YMg3Sn6 (space group P21/m)
functional: r²SCAN
number of 4d electrons per yttrium atom in filled states: 2.2
centre of gravity of the occupied Y 4d states with respect to the Fermi energy: -2.19 eV
number of 5s electrons per tin atom in filled states: 1.6
centre of gravity of the occupied Sn 5s states with respect to the Fermi energy: -7.24 eV
number of 5p electrons per tin atom in filled states: 3.0
centre of gravity of the occupied Sn 5p states with respect to the Fermi energy: -2.87 eV

orthorhombic Ti₃ON (space group Imm2)
functional: r2SCAN+rVV10
formation energy from the elements: -2.01 eV atom⁻¹

monoclinic CoGa₂GeO₆ (space group C2/c)
functional: r2SCAN+U
formation energy from the elements: -1.91 eV atom⁻¹

tetragonal Y₃HfRu₄ (space group P4/mmm)
functional: r²SCAN
wavelength of the dip in reflectivity: 440 nm
reflectance at the dip: 36 %

tetragonal vanadium(III) fluoride (space group I4₁/a)
functional: r2SCAN+U
effective mass of holes in the a–b plane: 5.9 m_0
effective mass of holes in the c direction: 5.2 m_0

monoclinic Ag₅TiS₄ (space group P2₁/c)
functional: r2SCAN+rVV10
volume: 19.2 Å³ per atom

orthorhombic ytterbium(II) chloride (space group Pbca)
functional: r²SCAN
bulk modulus B_0: 37 GPa

Ho5Ir2 (space group C2/c)
functional: r²SCAN
ρ × λ (worst axis): 36.6 ×10⁻¹⁶ Ω m²

tetragonal TaMnRu₂ (space group P4/mmm)
functional: r²SCAN
R(450 nm): 61 %
R(550 nm): 56 %
R(633 nm): 53 %
R(650 nm): 53 %

amorphous Y₀.₇Hf₀.₃O₁.₆₅/GaN interface
functional: r2SCAN with hybrid band edges
remark: a learned potential made the glass
hole tunneling barrier: 1.091 eV

monoclinic Na₃HoCl₆ (space group P2₁/c)
functional: PBEsol
unit-cell edge length a: 6.765 Å
unit cell dimension b: 7.238 Å
cell length c: 12.01 Å
D_calc: 3.012 g/cm3
average nearest-neighbor distance: 2.655 Å
conventional-cell β: 123.1 degrees
experimental value: a = 6.868 Å (293 K, diffraction, on the paper's own axes)

1T-platinum disulfide, +4.5% [11-20]/[0001] shear strain
functional: HSE06+D3
remark: doubtful
hole effective mass m_h* harmonically averaged over directions: 0.618 m_0

monoclinic Mg₈Sn₂Si (space group C2/m)
functional: r²SCAN
optical absorption per unit volume of a small spherical particle in water between 400 and 700 nm: 10 μm²/μm³
optical absorption per unit volume of a small spherical particle in water between 700 and 1350 nm: 4.7 μm²/μm³

Ta4Nb4V (space group I4/mmm)
functional: r²SCAN
Ta-site V_zz: 1.93 ×10²¹ V/m²
EFG asymmetry parameter η at the Ta site: 0.03
magnitude of C_Q(Ta): 148 MHz
highest zero-field quadrupole resonance frequency of the Ta nuclei: 31.8 MHz
Nb-site V_zz: 0.50 ×10²¹ V/m²
EFG asymmetry parameter η at the Nb site: 0.28

C16H18N2O3 (space group P21)
functional: r2SCAN+rVV10
calculated minimum vertical gap between the valence and conduction bands: 3.44 eV

wakefieldite (yttrium orthovanadate), F-for-O substitution
functional: r2SCAN with HSE06 band edges
remark: further charges may be stable
full width at half maximum of the emission band at 300 K for hole capture at charge 0: 0.73 eV